tetragonal Na2NiF4 (space group No. 139) | r2SCAN+rVV10 | theoretical density: 3.43 g/cc | cohesive energy: 4.17 eV/atom
orthorhombic RaLaMn2O5 (space group No. 26) | DFT-r2SCAN | formation energy: -2.7 eV/atom
trigonal Pd2AuAgSn (space group No. 156) | DFT-PBEsol | B_0: 127 GPa
antifluorite rubidium oxide (space group No. 225) | DFT-PBE (remark: without LO-TO splitting) | top zone-centre optical mode: 154 cm^-1
Li2ZnB2O5 (space group P21) | DFT-HSE06 | formation energy: -2.3 eV/atom
Te (space group P-3m1) | r2SCAN+rVV10 | average volume per atom: 34 Å³ per atom [experiment: Te (P3121): volume 33.99 Å³/atom (diffraction)]
MoSi2-type Au2Al | DFT-r2SCAN | net magnetization: 0.0 μB/atom
NaCl (sodium chloride), (001)-plane biaxial strain: +1.5% | GW (G₀W₀@PBE) | calculated E_gap: 8.0 eV [experiment: unstrained NaCl (Fm-3m): band gap 8.81 eV]
Mg3Sb2 (space group P-3m1) | DFT (LDA) (remark: doubtful: the gap is so narrow that the bands may be crossed or inverted) | calculated minimum direct energy gap: 1.191 eV
monoclinic CsRb3S2 (space group No. 11) | DFT-HSE06 | calculated E_gap: 3.2 eV
tetragonal YGeTe4 (space group No. 129) | r2SCAN+D4 | width of the photon-energy range with indefinite permittivity: 0.70 eV | CIE 1976 a,b chroma: 10 | CIE L*: 80 | color coordinate a*: 2 | yellowness (b*): 10 | minimum ħω_p over polarizations: 0.30 eV
elpasolite Rb2NaAlF6 (space group Fm-3m) | DFT-r2SCAN | theoretical density: 3.93 g/cc | formation energy ΔE_cp relative to the most competing phases: -53 meV atom⁻¹ | cohesive energy: 4.60 eV/atom
hexagonal hafnium diboride | DFT-PBEsol (remark: doubtful) | resistivity ρ at 300 K: 5 micro-ohm cm [experiment: resistivity 9.09 μΩ cm]
LaPd5 (space group Cmmm) | DFT-r2SCAN | theoretical density: 10.71 g/cc | formation energy ΔE_cp relative to the most competing phases: 61 meV atom⁻¹ | cohesive energy: 4.61 eV/atom | density of states at the Fermi level: 0.38 per eV per atom
hexagonal CoZr2NbS6 (space group No. 182) | DFT-r2SCAN | highest magnetic moment on any atom: 2.06 μB | magnetization: 0.00 T | modulus of the electron spin polarization P(E_F): 25 % | magnetic energy difference ΔE = E_other − E_FM (lowest-energy other order): 80 meV per magnetic atom
Hf4MoPd (space group P4/mmm) | DFT-PBE | net magnetization: 0.0 μB/atom
tetragonal Nb4CuSiSb2 (space group No. 140), (110)-oriented surface, same facet, different termination | DFT-r2SCAN | electron work function: 4.7 eV
cubic CoTa2 (space group No. 225) | DFT-PBEsol | average volume per atom: 17 Å³ per atom [experiment: CoTa2 (I4/mcm): volume 15.49 Å³/atom (diffraction)]
zircon-type PaGeO4 | DFT-r2SCAN | B_0: 177 GPa
NaCl-type magnesium selenide, +3% [110] uniaxial strain | PBEsol on HSE06 bands+SOC | 300 K electron mobility averaged over x, y and z: 132.4 cm²/(V s) | μ_e along the stress axis at 300 K: 164.7 cm²/(V s) | average electron mobility perpendicular to the stress at 300 K: 116.3 cm²/(V s) | p-type carrier mobility at 300 K (orientational average): 40.72 cm²/(V s) | μ_p (∥ stress, 300 K): 11.10 cm²/(V s) | mean hole mobility transverse to the applied stress at 300 K: 55.53 cm²/(V s)
alpha-germanium telluride, (0001)-plane biaxial strain: -1% | DFT-r2SCAN | length of lattice vector a: 4.145 angstrom | unit-cell parameter c: 11.17 angstrom | theoretical density: 6.003 g/cc | average distance from each atom to its closest neighbor: 2.800 angstrom | distance from tellurium to the closest atom in its first coordination shell: 2.800 angstrom | distance from tellurium to the furthest atom in its first coordination sphere: 3.297 angstrom [experiment: unstrained GeTe (R3m): a = 4.173, c = 10.691 Å (300 K, diffraction), density 6.2 g/cm³]
tetragonal LiLaO2 (space group No. 141) | r2SCAN+rVV10 | theoretical density: 4.68 g/cc | cohesive energy: 5.81 eV/atom
monoclinic Pt7AuO16 (space group No. 12) | DFT-r2SCAN | formation energy: -0.5 eV/atom
orthorhombic Ba2Sn (space group No. 62) | DFT-HSE06 | calculated E_gap: 0.4 eV
cubic Sr2AlSbO6 (space group No. 225) | r2SCAN, averaged at 300 K | ⟨m_h*⟩: 1.71 m0
cubic Li2CuSb (space group No. 216), +2% axial strain along [111] at fixed cross-section | GW (G₀W₀@PBE) | calculated minimum direct energy gap: 1.262 eV
MgO (magnesium oxide), strained +4.5% in shear between [110] and [001] | DFT-PBEsol | G_H: 124.3 GPa | Young's modulus (Voigt–Reuss–Hill average): 295.4 GPa | strain energy: 8.531 meV atom⁻¹ | shear stress component: 6.489 GPa | Hill-averaged Poisson ratio: 0.188 [experiment: MgO (Fm-3m): Young's modulus 310 GPa (at room temperature, on a single crystal); unstrained MgO (periclase, Fm-3m): shear modulus 130.8 GPa (single crystal, 298 K, Hill average from single-crystal moduli); unstrained MgO (rock salt, Fm-3m): Poisson's ratio 0.18 (293 K)]
trigonal InAl2P2As (space group No. 156) | DFT-PBEsol | B_0: 74 GPa
orthorhombic PaO2Cl (space group No. 63) | r2SCAN+rVV10 | net magnetization: 0.0 μB/atom
trigonal KNO3 (potassium nitrate) (space group No. 144) | DFT-PBE | theoretical density: 2.15 g/cc | formation energy ΔE_cp relative to the most competing phases: 29 meV atom⁻¹ | cohesive energy: 4.09 eV/atom [experiment: KNO3 (Pnma): cohesive energy 1804.1 kJ/mol (298 K); KNO3 (α, orthorhombic, G0_2, Pnma): density 2.109 g/cm³]
orthorhombic SrHgSiSe4 (space group No. 40) | r2SCAN+rVV10 | formation energy: -1.0 eV/atom
SrLa2Fe2O7 (space group P42/mnm) | r2SCAN+U | theoretical density: 6.19 g/cc | formation energy ΔE_cp relative to the most competing phases: -6 meV atom⁻¹